Calculated properties

r2SCAN gives BaCrRuH$_6$ (I4$_1$md, #109) a largest atomic moment of 2.64 μB, a magnetisation of 0.43 T, a size of the spin polarisation at Fermi level of 100 % and a lead of parallel spins over the best other order of 25 meV per magnetic atom.

LDA gives a sheet of Sc2SeTe2 (R-3m) (1 layer) a cleavage energy of 0.3 J/m².

PBEsol predicts that rock-salt LaSe (Fm-3m) has a volume of 27 Å³ per atom. Experimentally, it has a volume of 27.65 Å³/atom (diffraction).

r2SCAN predicts that AuTh$_2$N$_2$ (I4/mmm, #139) has a spin polarisation of the current, negative for the minority spin of 0.0 %.

r2SCAN predicts that K$_2$Pd$_5$Se$_6$ (P$\bar{3}$m1, #164) has a formation energy of -0.6 eV per atom.

r2SCAN gives Rb2C3O3 (P-62m) an electronic permittivity of 2.45, a lowest optical vibration at Γ of 71 cm⁻¹ and a highest vibration at Γ, with the longitudinal shift of 1826 cm⁻¹.

HSE06 gives Hg2UO4 (C2/m) a calculated band gap of 1.9 eV.

PBEsol predicts that InGaNAs (P3m1, #156) has a lowest optical phonon at the zone centre (negative if imaginary) of 39.52 cm⁻¹.

r2SCAN gives ThCuSnSb (P4/nmm, #129) a volume of 24 Å³ per atom.

r2SCAN gives Ga$_2$AlAs$_2$Sb (I$\bar{4}$m2, #119) a formation energy of -0.4 eV per atom.

r2SCAN+rVV10 gives TiS (P63/mmc) a share of sunlight that a flat surface absorbs of 41 %, a plasmonic quality −ε1/ε2 at 633 nm of 0.20 and a reflectance at 633 nm of 56 %.

r2SCAN+rVV10 gives potassium tetrafluoropalladate(II) (K$_2$PdF$_4$) (P4/mmm, #123) (ISPIN = 1) a density of 3.51 g/cm³ and a cohesive energy of 3.81 eV/atom.